Simulation summary

crystal, symmetry, case, experiment, functional, remark, result
HfTi2Mo3C6, R3m, -, -, r2SCAN meta-GGA, -, magnetization M 0.00 μ_B/atom
CuIn3P2Se2, P-4m2, -, -, PET-OMAD-S (machine-learned potential), -, "frequency of the lowest Γ-point optical mode (negative values denote imaginary frequencies) 48.69 cm-1; lattice thermal conductivity at 300 K, averaged over x, y and z 10.87 W m-1 K-1; phonon thermal conductivity perpendicular to the c-axis at 300 K 11.77 W m-1 K-1; lattice thermal conductivity κL along c at 300 K 9.050 W m-1 K-1; average κL at 300 K (isotopically pure) 10.94 W m-1 K-1"
ClCs2F6Ta, C2/m, -, -, r2SCAN shifted to the HSE06 gap, -, "n(589 nm, E ⊥ ab) 1.54; index of refraction along a at a wavelength of 589 nm 1.56; RI at 589 nm (along b) 1.56"
MgCdS2, P1, -, -, r2SCAN meta-GGA, -, formation enthalpy -1.17 eV per atom
B2Bi2O7Zn, Pba2, -, -, r2SCAN meta-GGA, -, electronic contribution to the dielectric constant 4.27; ε_ion 15.5; index of refraction (n) 2.07; linear birefringence 0.069; electronic zero-frequency reflectivity R(0) 0.121; electronic part of the polarisability (αel) 18.2 Å³ per formula unit
AlCrSe3, Pnma, -, -, r2SCAN meta-GGA, -, mean-field ordering temperature 193 K; Curie-Weiss temperature θCW 193 K; energy width of the spin-wave spectrum 58 meV
AuBaO2, C2/m, -, -, r2SCAN meta-GGA, -, CB effective mass me* at 19° from the a* direction 0.83 m_e; effective electron mass in the b direction 2.9 m_e; electron effective mass at 19° from the c axis 4.0 m_e
ordered In0.2Ga0.8P, R3m, -, -, GGA-PBEsol, -, compression modulus 80 GPa
BaCaMgSb2, Cmc2_1, -, -, r2SCAN+rVV10 and r2SCAN, -, main Raman peak position 86 cm-1; percent area of the most intense Raman band 16; absolute Raman scattering efficiency of the strongest line 940 ×10⁻⁹ per cm per sr; total Raman efficiency S_tot 5800 ×10⁻⁹ per cm per sr; average ion-clamped dielectric constant 9.14
Au2PdSn4, R-3m, -, -, r2SCAN meta-GGA, -, spectral reflectance R(λ) at 450 nm 70 %; spectral reflectance R(λ) at 550 nm 72 %; spectral reflectance R(λ) at 633 nm 70 %; spectral reflectance R(λ) at 650 nm 70 %
As2Se3, C2/m, CB electrons, -, HSE06 + SOC, -, "max. power factor/τ (Seebeck magnitude ≥ 100 μV/K, T = 600 K) 19 ×10¹⁰ W/(m K² s); max. power factor/τ (Seebeck magnitude ≥ 100 μV/K, T = 900 K) 44 ×10¹⁰ W/(m K² s)"
2H-Se2W, -, N incorporated on the Se sublattice paired with P incorporated on the Se sublattice, -, r2SCAN meta-GGA, -, acceptor ionization energy (-/0) 0.26 eV
Ga2PdPt3Y2, P3m1, "neutral interstitial Ga, 32-atom cell, from the pure elements", -, OFR2, doubtful: it includes the strain energy of another functional's geometry, formation enthalpy -0.03 eV
skutterudite As3Ir, -, -, volume 18.97 Å³/atom (diffraction), rev-vdW-DF2, -, volume per atom 19.5 Å³ per atom
BeMgP4PbSn, Aem2, -, -, SG4, doubtful: the gap is so narrow that the bands may be inverted, average electron effective mass 0.19 m_e
MgMoN4Sr2, Pmmn, -, -, r2SCAN shifted to the HSE06 gap, -, index of refraction along a at a wavelength of 589 nm 2.44; RI at 589 nm (along b) 2.53; refractive index at 589 nm for light polarized along c 2.44
MgZnC, R-3m, 2 + 2 superlattice, -, evGW0@PBEsol, -, computed energy gap 0.80 eV
CuLa2Pd, P2_1/m, -, -, r2SCAN meta-GGA, -, Vzz(Pd) 6.78 ×10²¹ V/m²; quadrupole asymmetry parameter for palladium 0.86; Pd quadrupolar coupling constant CQ (absolute value) 108 MHz; highest nuclear quadrupole resonance frequency of palladium 29.3 MHz; Vzz(Cu) 3.63 ×10²¹ V/m²; quadrupole asymmetry parameter for copper 0.54
N3RuW2, R32, -, -, optB88-vdW, -, N(E) within ~0.4 eV of EF 0.523 states/eV per atom
BaYbI4, P2/m, -, -, r2SCAN+rVV10, -, computed min. direct gap (incl. SOC) 0.16 eV
NNdO4, Pcca, -, -, r2SCAN+rVV10 shifted to the HSE06 gap, -, n(0) 1.87; electronic contribution to the dielectric constant 3.50; real part of the complex refractive index at 589 nm 1.91; long-wavelength Δn 0.126; 589 nm birefringence 0.140; νd 35
PtSnZr, F-43m, -, -, r2SCAN meta-GGA, -, E_above_hull 0.0 meV/atom; E_coh 6.03 eV per atom; density ρ 10.37 g/cc; ΔHf (incl. SOC) -1.149 eV per atom
Nb3Cu2, I4/mmm, -, -, r2SCAN meta-GGA, -, magnetization M 0.00 μ_B/atom
Be13Hf, Fm-3c, -, -, r2SCAN meta-GGA, -, density of states at the Fermi energy 0.18 per eV per atom
In2PdRu, P4/mmm, -, -, r2SCAN meta-GGA, -, L* value 73; colour parameter a* 1; CIELAB b* 2; CIELAB chroma 2
Ag2CdS2Se2Si, C2, -, -, r2SCAN shifted to the HSE06 gap, -, computed absorption onset relative to the band gap 0.19 eV; direct-transition absorption onset at α = 10 × 10⁴ cm⁻¹ 3.23 eV; coefficient of direct absorption for 589 nm light 2.1 per μm; photovoltaic efficiency limit of a 0.5 μm film from direct optical transitions 20.7 %
Ga3IrTi2, P6_3/mmc, -, -, r2SCAN meta-GGA, -, ρ × λ (worst axis) 30.2 ×10⁻¹⁶ Ω m²
AmBr6NaRb2, Fm-3m, -, -, r2SCAN+rVV10, -, Am-site μ_spin magnitude (incl. SOC) 5.62 Bohr magnetons; total spin magnetic moment with spin-orbit coupling 5.84 μB per formula unit
Li2Mn2As2H, I4/mmm, -, -, r2SCAN meta-GGA, -, L* value 61; colour parameter a* 7; CIELAB b* -1; CIELAB chroma 7
Cu2GaRh, P4/mmm, +1% uniaxial strain along [110], -, r2SCAN meta-GGA, without LO-TO splitting, ω_max(Γ) 245 cm-1
Be2F6Mg, C2/c, -, -, HSEsol, -, formation enthalpy -3.48 eV per atom
IrMnPtTa, Pmmm, -, -, r2SCAN meta-GGA, -, Vzz(Mn) -1.54 ×10²¹ V/m²; quadrupole asymmetry parameter for manganese 0.98